DFT-PBEsol run on face-centered cubic titanium, at 12 GPa finished: lattice parameter along the a axis = 3.937 angstrom, density = 5.212 g cm⁻³, mean nearest-neighbour (NN) spacing = 2.784 angstrom, d_min(Ti–first shell) = 2.784 angstrom, longest Ti–neighbour distance in the first coordination sphere = 2.784 angstrom, relative volume variation = -8.609 %; vs observed: Ti (P63/mmc) at ambient pressure: density = 4.5 g/cm³ (wire); Ti (fcc, Fm-3m): a = 4.116 Å (film, nanostructure, nanocrystalline, ECR plasma sputtered on NaCl, X-ray and electron diffraction)
DFT (r2SCAN) run on BaCuGe [No. 194] finished: electrical resistivity of a square nanowire 8 nm wide at 300 K (r2SCAN) = 32.0 μΩ·cm
DFT (r2SCAN) run on LiScTiO4 [No. 119] finished: net spin moment = 0.0 μ_B/atom
PBE+D3(BJ) run on SnSSe [P2/m], +2% uniaxial strain along [001] (remark: doubtful) finished: total (electronic + ionic) dielectric constant = 19
DFT (r2SCAN) run on TlIn3Br4 [No. 59] finished: mean intralayer effective mass of holes with the r²SCAN functional = 0.24 m_0
vdW-DF-C09 run on Sn5C3 [No. 215] (remark: without LO-TO splitting) finished: highest Γ-point phonon frequency = 471 1/cm
PET-OMat-S (machine-learned potential) run on CSi3 [No. 115] finished: volume = 15 A^3/atom
HSE06@PBE run on Rb2PdC2 [No. 164] finished: computed bandgap energy = 2.5 eV; vs observed: optical gap = 2.77 eV (at the absorption edge's inflection point, at an unstated temperature, by diffuse reflectance, on a powder)
DFT-PBE run on CdPd [P-6m2] finished: frequency of the lowest Γ-point optical mode (negative values denote imaginary frequencies) = 96.37 1/cm
DFT-PBE run on Cr4ReB5 [No. 63] finished: density = 8.53 g cm⁻³, E_hull (compound itself excluded from the hull) = 45 meV per atom, atomisation energy per atom = 6.01 eV per atom, N(EF) = 0.66 per eV per atom
DFT (r2SCAN) run on Sc4Pd3Si5 [No. 6] finished: computed bandgap energy = 0.0 eV
PET-OMAD-S (machine-learned potential) run on BeHgS2 [P-4m2] finished: isotropic shear modulus μ (Hill approximation) = 31.12 GPa, Young's modulus E in the Hill approximation = 81.93 GPa, elastic stiffness coefficient c11 = 116.8 GPa, elastic stiffness coefficient c12 = 37.07 GPa, elastic stiffness coefficient c13 = 62.74 GPa, elastic stiffness coefficient c33 = 114.2 GPa
DFT (r2SCAN) run on beta-elemental tin [No. 141], at 1.5 GPa finished: frequency of the lowest Γ-point optical mode (negative values denote imaginary frequencies) = 49.38 1/cm
hybrid DFT (HSE06) run on LiCdScO3 [Imm2] finished: computed direct band gap = 4.42 eV, density = 5.14 g cm⁻³
r²SCAN+rVV10 run on Li2HgSn [No. 225] finished: net spin moment = 0.0 μ_B/atom
DFT (r2SCAN) run on Co9Pt [Amm2] finished: density = 10.75 g cm⁻³, atomisation energy per atom = 4.83 eV per atom, N(EF) = 0.74 per eV per atom